Pu (ε, bcc, Im-3m, 2 atoms per cell, above 483 C) by measurement -> conventional cell volume 48 Å³
CeNi2Si2 (I4/mmm, Z = 2, polycrystal, Guinier powder X-ray diffraction) by measurement -> conventional cell volume 156 Å³